First-principles data

- rhombohedral Zr3TaC2N2 in No. 166, (0001) in-plane biaxial strain of +3%: rev-vdW-DF2 D(E) averaged from about 0.2 eV below to about 0.2 eV above E_F 0.312 states/eV per atom, elastic strain energy 32.78 meV atom⁻¹, avg. in-plane stress (+ = tension) 14.18 GPa
- tetragonal BaMnCoP2 in No. 119: PBEsol D(E) averaged from about 0.2 eV below to about 0.2 eV above E_F 0.537 states/eV per atom, polycrystalline shear modulus in the Voigt-Reuss-Hill approximation 61.16 GPa, E_VRH 151.7 GPa, elastic stiffness coefficient c11 202.3 GPa, elastic stiffness coefficient c12 65.54 GPa, elastic stiffness coefficient c13 62.18 GPa
- SrTiPt2Ga in I-4m2, -1% biaxial strain in the (001) plane: r2SCAN D(E) averaged from about 0.2 eV below to about 0.2 eV above E_F 0.914 states/eV per atom, elastic strain energy 1.520 meV atom⁻¹, avg. in-plane stress (+ = tension) -1.314 GPa
- rhombohedral Ba2Al3Ag in No. 166: TPSS D(E) averaged from about 0.2 eV below to about 0.2 eV above E_F 0.565 states/eV per atom
- rhombohedral Zn3Sn in No. 166: GAM (remark: doubtful: it relaxed to a cell whose proportions differ from the given one's by over 8%) D(E) averaged from about 0.2 eV below to about 0.2 eV above E_F 0.390 states/eV per atom, mean carrier speed at the Fermi energy 11.42 10⁵ m/s
- MnGaSi in I4/mmm, +2% biaxial strain in the (001) plane, other dimensions held: PBEsol D(E) averaged from about 0.2 eV below to about 0.2 eV above E_F 0.652 states/eV per atom, elastic strain energy 11.32 meV atom⁻¹, avg. in-plane stress (+ = tension) 6.639 GPa
- orthorhombic VSi in No. 62, in the TiSi lattice: r2SCAN D(E) averaged from about 0.2 eV below to about 0.2 eV above E_F 0.858 states/eV per atom
- trigonal RuIr(10-10) surface in No. 164, 7.0 Å slab: r²SCAN+rVV10 D(E) averaged from about 0.2 eV below to about 0.2 eV above E_F 1.153 states/eV per atom
- cubic AlRhPdZn in No. 216: r²SCAN+rVV10 D(E) averaged from about 0.2 eV below to about 0.2 eV above E_F 0.407 states/eV per atom, mean carrier speed at the Fermi energy 5.663 10⁵ m/s
- orthorhombic CuAlGaTe4 in No. 16: PBEsol D(E) averaged from about 0.2 eV below to about 0.2 eV above E_F 0.485 states/eV per atom
- Heusler TiCo2Al in Fm-3m, +1% uniaxial strain along [110]: LDA D(E) averaged from about 0.2 eV below to about 0.2 eV above E_F 0.747 states/eV per atom, mean carrier speed at the Fermi energy 2.513 10⁵ m/s, spin polarization near the Fermi level 23.99 %, max. atomic spin moment m_s 0.402 μ_B [experimental value: unstrained TiCo2Al (Fm-3m): ordered moment 0.35 μB (for Co)]
- orthorhombic NiCu5 in No. 65, at 2.5 GPa: LDA D(E) averaged from about 0.2 eV below to about 0.2 eV above E_F 0.369 states/eV per atom